- YAl(BO3)2 [R-3]: an estimate of Ce³⁺'s light (PBEsol ΔSCF and a learned potential's force constants, scaled to measurement) estimated energy of Ce³⁺'s 5d-4f emission 3.64 eV
- BaGa2Mg2N4 [P4/m, tetragonal]: an estimate of Ce³⁺'s light (r²SCAN+U ΔSCF and a learned potential's force constants, scaled to measurement) estimated energy of Ce³⁺'s 5d-4f emission 2.17 eV